DFT results

Calculations on La6CoRuSn2 (I4/mmm) with r2SCAN meta-GGA yield a cell volume per atom of 30.7 A^3/atom.

Calculations on TiW4 (P-1) with HSE06 hybrid DFT yield a cell volume per atom of 15.8 A^3/atom.

Calculations on Rb2Mg2S3 (C2/m) with r2SCAN meta-GGA yield a cell volume per atom of 27.7 A^3/atom.

With HISS, we obtain for ordered ZnSn0.5Si0.5As2 (I-42m) (-0.8% biaxial strain parallel to (001)) a cell volume per atom of 22.8 A^3/atom.

With DFT (PBEsol), we obtain for Mg3GaN3 (P4/mmm) a cell volume per atom of 11.8 A^3/atom.

With WC, we obtain for YNiAu4 (F-43m) a cell volume per atom of 18.4 A^3/atom.

Calculations on ordered Cd0.25Mg0.75Se0.25Te0.75 (P3m1) with DFT (PBEsol) yield a cell volume per atom of 31.7 A^3/atom.

Calculations on Ti2MoNi (Cmmm) with HSE06 hybrid DFT yield a cell volume per atom of 14.6 A^3/atom.

Calculations on YMgNi4 (F-43m) with r2SCAN meta-GGA yield a cell volume per atom of 13.9 A^3/atom.

With r2SCAN meta-GGA, we obtain for D024 HfPd3 (P63/mmc) a cell volume per atom of 15.8 A^3/atom. Experiment gives HfPd3 (P63/mmc) a volume of 15.57 Å³/atom (diffraction).

With OFR2, we obtain for NiZn2Al6 (P-62m) a cell volume per atom of 14.8 A^3/atom.

Calculations on Rb2BaNpO5 (Immm) with r2SCAN meta-GGA yield a cell volume per atom of 19.3 A^3/atom.

Calculations on Ni2SeO (Fmmm) with TM yield a cell volume per atom of 13.5 A^3/atom.

With r2SCAN meta-GGA, we obtain for LiCuAl (P-3m1) a cell volume per atom of 13.0 A^3/atom.

Calculations on FeAgO4 (I-4) with r2SCAN meta-GGA yield a cell volume per atom of 14.0 A^3/atom.

With HSE06 hybrid DFT, we obtain for epsilon-Fe2N-type vanadium hemicarbide a cell volume per atom of 10.6 A^3/atom. Measurements on V2C (Pbcn) find a volume of 10.99 Å³/atom (diffraction).

Calculations on ScGeTe3 (R-3) with vdW-DF3-opt2 yield a cell volume per atom of 30.5 A^3/atom.

Calculations on Pd5Sn3 (Cmmm) with r2SCAN meta-GGA yield a cell volume per atom of 17.1 A^3/atom.

Calculations on InAlO3 (Pnma) with r2SCAN meta-GGA yield a cell volume per atom of 9.8 A^3/atom.

With r2SCAN+rVV10, we obtain for C8H9FN6O (P-1) a cell volume per atom of 8.9 A^3/atom.

With r2SCAN meta-GGA, we obtain for scolecite (CaAl2Si3O10·3H2O) a cell volume per atom of 11.4 A^3/atom. When it is measured, the volume is 11.45 Å³/atom (diffraction).

With optB86b-vdW, we obtain for Ta5Rh (P4/mmm) a cell volume per atom of 17.2 A^3/atom.

Calculations on Zr2NbCo2 (Immm) (+1.2% biaxial strain parallel to (001)) with MACE-MPA-0 (machine-learned potential) yield a cell volume per atom of 17.3 A^3/atom.

With r2SCAN+rVV10, we obtain for As2TeO8 (P21/c) a cell volume per atom of 11.4 A^3/atom.

With r2SCAN meta-GGA, we obtain for Na3Nd2TbS6 (C2/m) a cell volume per atom of 23.9 A^3/atom.

With DFT (PBEsol), we obtain for ordered Ba0.5Ca0.5Cu4P2 (C2/m) (+0.75% biaxial strain parallel to (100)) a cell volume per atom of 15.9 A^3/atom.

Calculations on CoAsS (Pca21) with r2SCAN meta-GGA yield a cell volume per atom of 14.3 A^3/atom. Measurements on it find a volume of 14.51 Å³/atom (diffraction).

With DFT (PBEsol), we obtain for HfPtSi (P-62m) a cell volume per atom of 15.8 A^3/atom. Experimentally, HfPtSi (Pnma) has a volume of 15.91 Å³/atom (diffraction).

Calculations on Sc2GaGe2 (P4/mbm) with r2SCAN meta-GGA yield a cell volume per atom of 18.5 A^3/atom.

Calculations on Ir2HfIn (I4/mmm) with r2SCAN meta-GGA yield a cell volume per atom of 16.9 A^3/atom.

With r2SCAN meta-GGA, we obtain for Li2Ni3O6 (C2/m) a cell volume per atom of 9.0 A^3/atom.

With rVV10, we obtain for Ge2Bi2O5 (P-3m1) a cell volume per atom of 15.8 A^3/atom.